C8H8Cu2Mo4N4O13 [P-1, No. 2] by r²SCAN+rVV10 -> energy separation between the two highest valence bands 0.08 eV
HfS8TiZr2, neutral sulfur vacancy (V_S) (site 8 of 8) in a sheet, 36-atom supercell by r2SCAN -> M_tot per cell 2 μB, maximum spin magnetic moment on a single atom 0.520 μB
Co5Fe [Cmmm, No. 65] by r2SCAN -> rigidity modulus 112 GPa, elastic modulus (E) 283 GPa
InGa2NAs2 [Imm2] by rMS-RPBEl -> ΔH_f -0.03 eV per atom
monoclinic HfO2, oxygen vacancy paired with sulfur on the oxygen site (V_O–S_O) by HSE06 (remark: a level of S_O–v_O may be missing) -> total magnetisation (charge state +4) 0 μB, total magnetisation (charge state +2) 0 μB, total magnetisation (charge state +1) 1 μB, total magnetisation (charge state 0) 0 μB, total magnetisation (charge state -2) 0 μB
Al3O3(PO4) [R3m], electrons by r²SCAN + SOC -> Seebeck coefficient α for a doping density of 1e+18/cm³ at room temperature -387 μV/K, Seebeck coefficient α for a doping density of 1e+19/cm³ at room temperature -198 μV/K, Seebeck coefficient α for a doping density of 1e+20/cm³ at room temperature -60 μV/K
CaO14P4V3 [P2_1/c, No. 14] by HSE06 -> theoretical smallest direct gap 4.04 eV
MoRh2Zr3 [P4/mmm, No. 123] by PBEsol (remark: without LO-TO splitting) -> ω_max(Γ) 240 cm^-1
BaSrCuGa [R3m] by r²SCAN+rVV10 -> CIELAB lightness 84, CIE a* -3, b* value 8, CIELAB chroma C* 8
polar orthorhombic O2Zr by HSE06 -> theoretical smallest direct gap 5.64 eV [experiment: O2Zr (monoclinic, P21/c): smallest direct gap 5.3 eV (electron energy loss spectroscopy)]
MnCoPdNi [P42/mmc], Pt substituting for Co, 1 in 8 by SevenNet-0 (machine-learned potential) -> energy of substitution -0.92 eV
Cd2HgTe4Zn [Cm, No. 8] by HSE06 -> lowest Γ-point phonon frequency excluding acoustic modes (imaginary reported as negative) 27.01 cm^-1
Hg3S6Te2Zn5 [P3m1, No. 156] by HSE06 -> theoretical smallest valence-to-conduction band gap at the same k-point 0.613 eV
Al2AsSb [P3m1] by LDA -> theoretical E_gap 0.24 eV
AlBW2 [P6_3/mmc, No. 194] by r2SCAN -> B_0 218 GPa
CuPdSbSe3 [P2_12_12_1, No. 19] by r2SCAN -> average Bader charge of Cu 0.44 e, average Bader charge of Pd 0.15 e, average Bader charge of Sb 0.92 e, average Bader charge of Se -0.50 e
lambda-MnO2 by r²SCAN+U -> average spin moment per Mn atom including induced moments 3 μB
Ag4AuIn [Cmmm] by r2SCAN -> B_0 103 GPa
Ag2F6Sc [Pnnm, No. 58] by r2SCAN -> average Bader charge of Ag 1.08 e, average Bader charge of Sc 2.25 e, average Bader charge of F -0.73 e
CrS2 [R3m, No. 160], 2D sheet, number of layers: 4 by PET-MAD-S 1.6+D3(BJ) (machine-learned potential) -> cleavage energy 0.43 J m-2
YbNi2P2 [I4/mmm] by r2SCAN -> unscreened Drude plasma frequency ħω_p 4.29 eV, unscreened plasma energy (minimum over polarisation directions) 3.95 eV, lowest bulk plasmon energy 17.75 eV, solar absorptance at zero transmittance 48 %, luminous transmittance of a 10 nm thick film 37 %, hyperbolic spectral bandwidth Δ(ħω) 0.00 eV
CaO6P2 [Cc, No. 9], carbon on the oxygen site (C_O), Wyckoff 4a (0.11, 0.1, 0.54), at the chemical potential limit that most favors the defect by r²SCAN with HSE06 band edges -> formation energy E_f of the defect with charge +1 for a Fermi level at the top of the valence band 0.35 eV, formation energy E_f of the defect with charge 0 for a Fermi level at the top of the valence band 4.00 eV, formation energy E_f of the defect with charge -1 for a Fermi level at the top of the valence band 7.96 eV, formation energy E_f of the defect with charge -2 for a Fermi level at the top of the valence band 13.08 eV
BaNiGa3 [Cmcm] by r2SCAN -> average volume per atom 20.9 Å³ per atom
DyTl [Pm-3m] by r2SCAN -> B_0 62 GPa